Simulation summary

optB86b-vdW run on Au2Ba in P6/mmm finished: volume per atom = 27.7 A^3/atom [observed: volume = 27.44 Å³/atom (diffraction)]
DFT-r2SCAN run on SnY2BaSe6 in Pnnm finished: volume per atom = 29.0 A^3/atom
DFT-r2SCAN run on CaPd4Al6 in P-6m2 finished: bulk resistivity times mean free path along the axis where the product is largest = 21.5 ×10⁻¹⁶ Ω m²
DFT-HSE06 run on amorphous AlN, substitutional Ti on the Al site (remark: this method failed its lab check in oxides; a learned potential made the glass) finished: standard deviation of the (+1/0) trap level above E_V among sites = 0.34 eV
DFT-r2SCAN run on Mn2BiTe in P4/nmm finished: D_calc = 6.38 g/cm3, decomposition energy (negative if stable) = 160 meV per atom, cohesive energy of the solid = 2.92 eV/atom, DOS(E_F) = 0.41 per eV per atom
r²SCAN+rVV10 run on hexagonal YCu5(10-10)/enargite-type Cu3PSe4(010) stack (remark: this method failed a lab check: work of separation) finished: interfacial work of separation = 2.49 J/m2
DFT-r2SCAN run on Ag3Pd4Te in I4/mmm finished: absorption cross section per unit volume of a small sphere in water from 400 to 700 nm = 21 μm²/μm³, absorption cross section per unit volume of a small sphere in water from 700 to 1350 nm = 5.1 μm²/μm³
DFT-r2SCAN run on Ca3YIn2 in Pmc21 finished: absorption cross section per unit volume of a small sphere in water from 400 to 700 nm = 25 μm²/μm³, absorption cross section per unit volume of a small sphere in water from 700 to 1350 nm = 5.7 μm²/μm³
DFT-r2SCAN run on Ga6Ru9Fe2Ta in P-31m, (10-10)-oriented surface finished: E_vac − E_F = 4.72 eV
DFT-r2SCAN run on AuPt6Cr in P4/mmm, ISPIN = 1 finished: volume per atom = 15.1 A^3/atom
DFT-r2SCAN run on InPbCsCl6 in P312 finished: E_form = -1.61 eV/atom
DFT-r2SCAN run on AlRu2Y2 in Cmce finished: bulk resistivity times mean free path along the axis where the product is largest = 22.3 ×10⁻¹⁶ Ω m²
TASK run on Cs3NbO8 in I-42m (remark: doubtful) finished: hole effective mass m_h* harmonically averaged over directions = 5.637 m0
rSCAN run on cubic antiperovskite SnBa3O finished: E_form = -1.61 eV/atom
DFT-r2SCAN run on NaBa3SbO6 in R-3c finished: occupation n_5p per Ba atom = 5.9, centre of gravity of the occupied Ba 5p states with respect to the top of the valence band = -10.59 eV, occupation n_5s per Sb atom = 0.7, centre of gravity of the occupied Sb 5s states with respect to the top of the valence band = -6.78 eV, occupation n_5p per Sb atom = 1.1, centre of gravity of the occupied Sb 5p states with respect to the top of the valence band = -3.49 eV
DFT-r2SCAN run on Al2NiNb6 in P-62m finished: colour parameter L* = 80, a* = 2, yellowness (b*) = 3, chroma (C*_ab) = 3
r²SCAN+U run on Mn3(PO4)2 in P21/c finished: electron effective mass at 6° from [10−1] = 0.51 m0, m_e* along b = 0.52 m0, electron effective mass at 24° from [101] = 0.53 m0
DFT-r2SCAN run on MoxCr1−xSi2 (x = 0.119) in P6222, statistically disordered mixed crystal finished: E_mix = 10.5 meV per atom, ΔH_mix/[x(1 − x)] = 0.302 eV per shared site, D_calc = 5.32 g/cm3, relative volume of mixing ΔV_mix/V_Vegard = 0.3 %
DFT-r2SCAN run on Al2SrSb2O7 in R32, 300 K finished: a-axis κ_ph within one 100 nm crystallite = 3.0 W m⁻¹ K⁻¹, b-axis κ_ph within one 100 nm crystallite = 3.0 W m⁻¹ K⁻¹, c-axis lattice thermal conductivity of a single 100 nm grain = 2.2 W m⁻¹ K⁻¹
DFT-r2SCAN run on Ru4Bi3SrO14 in C2 finished: average Bader volume of Sr = 15.4 Å³, average Bader volume of Bi = 16.8 Å³, average Bader volume of Ru = 10.8 Å³, average Bader volume of O = 12.1 Å³
DFT-r2SCAN run on CuNi2Ta in Pmmn finished: bulk resistivity times mean free path along the axis where the product is largest = 17.4 ×10⁻¹⁶ Ω m²
G0W0@r²SCAN (with r²SCAN's spin-orbit coupling added) run on KBaN2H3 in P21/m finished: calculated direct bandgap E_g,dir (G0W0 with SOC) = 2.93 eV, calculated E_g,dir − E_g (G0W0+SOC) = 0.00 eV
DFT-r2SCAN run on high-temperature trivanadium pentoxide finished: net spin moment = 0.62 μB per atom
r²SCAN+rVV10 run on MgCl2·4H2O in Pbcn finished: electron DOS effective mass = 0.44 m0, N_C (300 K) = 7.3e+18 cm^-3, energy separation between the two lowest conduction bands = 1.37 eV, effective hole mass = 5.7 m0, hole DOS mass m_dh = 10 m0, effective density of states in the valence band at room temperature = 8.1e+20 cm^-3